Simulation summary

Q: What does r²SCAN with HSE06 band edges give for O vacancy in Mg6GeO8 (Fm-3m) (site 24e at 0.23 0 0, in the growth that favours it most) (remark: further charges may be stable)?
A: The formation energy for E_F in the middle of the band gap is 2.64 eV.

Experimentally, NbC (Fm-3m) has a volume of 11.16 Å³/atom (diffraction).
Q: What does HSE06 give for B1 NbC?
A: The atomic volume is 11.0 A^3/atom.

Task: estimate the r2SCAN result for Li3TaO4 (P2/c).
Answer: low-frequency dielectric constant 17.4

Q: What does r²SCAN+rVV10 give for the cubic PtAl(100)/hexagonal WC(11-20) interface?
A: The ideal work of separation (W_sep) is 3.11 J/m2, the d_min (film–substrate) is 2.03 Å and the Φ(PtAl) − Φ(WC) is -0.304 eV.

Q: What does r²SCAN with HSE06 band edges give for a Cl_O center in SrCaC2O6 (Pmc2_1, No. 26) (Wyckoff position 2b at (0.5, 0.15, 0.88), most favourable chemical potential limit for the defect) (remark: further charges may be stable)?
A: The energy of formation for net charge +1 with the electron chemical potential at the VBM is -0.20 eV, the energy of formation for net charge 0 with the electron chemical potential at the VBM is 3.50 eV and the energy of formation for net charge -1 with the electron chemical potential at the VBM is 7.27 eV.

Task: estimate the HSE06 result for amorphous Ge21Si15Te64 (remark: a learned potential made the glass).
Answer: calculated gap without tail states 1.435 eV

Q: What does HSE06 give for an Al_Zn center in Zn2OS (I-42d, No. 122)?
A: The (+/0) donor level above the valence band is 2.53 eV and the (+/0) donor level below the conduction band is 0.03 eV.

Task: estimate the r2SCAN result for La3RhPd2In2Sn (Amm2).
Answer: ω_p 3.04 eV, root-mean-square Fermi velocity 3.45 ×10⁵ m/s, ρ_0 × λ 20.2 ×10⁻¹⁶ Ω m², lowest free-carrier plasma energy 2.97 eV, ħω_p (max) 3.14 eV and resistivity–mean free path product along the best axis 18.0 ×10⁻¹⁶ Ω m²